We ran DFT-HSE06 on γ-TiAl (P4/mmm) (-3% uniaxial strain along [001], other dimensions held) and found that its average DOS within approximately ±0.2 eV of the Fermi level is 0.559 states/eV per atom, its mean Fermi velocity ⟨vF⟩ is 5.447 10⁵ m/s, its strain-induced change in total energy is 9.461 meV/atom and its σ_uniaxial (tensile > 0) is -5.848 GPa.

We ran DFT-r2SCAN on Sn3B4O9 (P21/c) and found that its per-atom electron population of the occupied Sn(5s) states is 1.6, its DOS-weighted average of E − E_VBM over occupied Sn 5s states is -4.04 eV, its per-atom electron population of the occupied Sn(5p) states is 1.1, its DOS-weighted average of E − E_VBM over occupied Sn 5p states is -3.06 eV, its per-atom electron population of the occupied B(2p) states is 1.1 and its DOS-weighted average of E − E_VBM over occupied B 2p states is -6.71 eV.

When holes in monoclinic ordered CuInTe0.5S1.5 (C2, No. 5) is calculated with r²SCAN + SOC (remark: The undoped crystal's own electrons and holes change the coefficient by 10 μV/K or more up to 10¹⁹ per cm³ at 600 K and up to 10²⁰ at 900 K, and the second set's often at heavier doping and lower temperature too. Those values, of which some even have their sign reversed, hang on the gap, and on giving electrons and holes the same relaxation time. r2SCAN usually makes a gap too narrow. HSE06 gives these bands a gap of 1.01 eV), the (S²σ/τ)_max at T = 300 K subject to abs(S) ≥ 100 μV/K is 16 ×10¹⁰ W/(m K² s).

We ran r²SCAN+rVV10 on orthorhombic Ca2SnS4 (Ama2, No. 40) and found that its EFG tensor eigenvalue Vzz for Sn is 5.03 ×10²¹ V/m² and its Sn quadrupolar asymmetry parameter ηQ is 0.79.

When tetragonal NbRhIrZn (I-4m2, No. 119) is calculated with DFT-r2SCAN, the plasma frequency is 5.14 eV, the √⟨v_F²⟩ is 6.84 ×10⁵ m/s, the resistivity–mean free path product (ρλ) is 13.1 ×10⁻¹⁶ Ω m², the smallest intraband plasma frequency is 3.08 eV, the max. plasma freq. is 7.76 eV and the ρ × λ (best axis) is 5.72 ×10⁻¹⁶ Ω m².

When tetragonal Sc4Ru3Ir (I4/mmm, No. 139) is calculated with DFT-r2SCAN, the G is 66.8 GPa, the Young's modulus E is 176 GPa, the Poisson's ratio (μ) is 0.32, the density ρ is 8.59 g/cc, the bulk modulus (K) is 159 GPa and the elastic anisotropy index Aᵁ is 0.34.

We ran DFT-r2SCAN on cubic indium monobromide (InBr) (Fm-3m, No. 225) (remark: doubtful: it includes the strain energy of another functional's geometry) and found that its formation enthalpy is -0.8 eV/atom. Experimentally, InBr (Cmcm) has a formation enthalpy of -175.3 kJ/mol (298 K).

We ran DFT-r2SCAN on SrRuO3 (Pnma) and found that its G is 77.3 GPa. As measured, it has a shear modulus of 60.1 GPa (sound velocities).

When an orthorhombic Mg2ZnSi(010) slab (Amm2, No. 38) (5.8-Å-thick slab) is calculated with DFT-PBEsol, the average DOS within approximately ±0.2 eV of the Fermi level is 0.452 states/eV per atom.

We ran r²SCAN+rVV10 on K2NaCdBr5 (Cmc21) and found that its EFG tensor eigenvalue Vzz for Na is 0.43 ×10²¹ V/m², its Na quadrupolar asymmetry parameter ηQ is 0.77, its absolute value of the nuclear quadrupole coupling constant of sodium is 1.07 MHz, its max. NQR freq. (Na) is 0.587 MHz, its EFG tensor eigenvalue Vzz for Cd is -4.85 ×10²¹ V/m² and its Cd quadrupolar asymmetry parameter ηQ is 0.05.

We ran r²SCAN with HSE06 band edges on B_Si in low cordierite Mg2Al4Si5O18 (lattice site 4a (0 0 0.25), growth environment most favourable for its incorporation) (remark: further charges may be stable) and found that its formation energy (charge 0, Fermi level at VBM) is 1.76 eV and its formation energy (charge -1, Fermi level at VBM) is 4.58 eV.

We ran HSE06 + SOC on electron carriers in orthorhombic C2H6KN4O4P (Fdd2, No. 43) (remark: The electrons are so heavy that they may hop rather than move in bands, which the calculation assumes) and found that its thermopower at 300 K for a doping level of 1e+18 cm⁻³ is -787 μV/K, its thermopower at 300 K for a doping level of 1e+19 cm⁻³ is -588 μV/K, its thermopower at 300 K for a doping level of 1e+20 cm⁻³ is -390 μV/K and its thermopower at 300 K for a doping level of 1e+21 cm⁻³ is -189 μV/K.

When BaSr3Ca2 (Cmcm) is calculated with DFT-r2SCAN, the average Bader volume per Ba atom is 50.1 Å³, the average Bader volume per Sr atom is 49.0 Å³ and the average Bader volume per Ca atom is 58.9 Å³.

When orthorhombic CaN6 (Fddd, No. 70) is calculated with optPBE-vdW, the V/N is 14 A^3/atom.

When Ba8Sr23MnO32 (Pmmm) is calculated with PBE0 (remark: the magnetic order is undecided), the magnetization M is 0.1 μ_B/atom.

We ran DFT-r2SCAN on Li3NbO4 (I4/mmm) and found that its incompressibility is 118 GPa.

When CsAg2AuS2 (C2/m) is calculated with r²SCAN+rVV10, the EFG tensor eigenvalue Vzz for S is 4.39 ×10²¹ V/m², the S quadrupolar asymmetry parameter ηQ is 0.83, the absolute value of the nuclear quadrupole coupling constant of sulfur is 7.37 MHz and the max. NQR freq. (S) is 4.09 MHz.

We ran DFT-r2SCAN on the HfH2/ZnO(10-10) interface and found that its γ_int is -3.42 J m-2.

We ran DFT-r2SCAN on Fr3TeF8 (I-42m) and found that its energy above the convex hull is 14 meV/atom, its density ρ is 6.24 g/cc and its spin-orbit-corrected formation energy per atom is -2.516 eV/atom.

We ran DFT-r2SCAN on Sc2Zr3Sn4 (P21/c) and found that its EFG tensor eigenvalue Vzz for Sc is 1.36 ×10²¹ V/m², its Sc quadrupolar asymmetry parameter ηQ is 0.80, its absolute value of the nuclear quadrupole coupling constant of scandium is 7.26 MHz and its max. NQR freq. (Sc) is 1.45 MHz.

We ran DFT-r2SCAN on the 121Sb Mössbauer parameters of skutterudite EuFe4Sb12 and found that its isomeric shift of Sb referred to InSb is -0.62 mm/s, its e²qQ for Sb is 7.71 mm/s, its EFG tensor eigenvalue Vzz for Sb is -17.6 ×10²¹ V/m² and its Sb quadrupolar asymmetry parameter ηQ is 0.40.

We ran DFT-HSE06 on triclinic Mg3Zn3S5Se (P1, No. 1) and found that its calculated band gap Eg is 3.7 eV.

We ran r²SCAN+DMFT at 600 K with a fixed double counting on ScFe3Co8Ga4 (R-3m) and found that its share of the density of states projected onto magnetic ions at the poorer gap edge in dynamical mean-field theory (0 if there is no gap or a wide band sets it) is 0.00 % and its mean persistent Fe moment (DMFT) is 2.60 μB.

When MoP(10-10)/Mg3BN3(10-10) is calculated with r²SCAN+rVV10, the shortest interatomic distance across the interface is 1.68 Å and the interfacial dipole shift is 1.70 eV.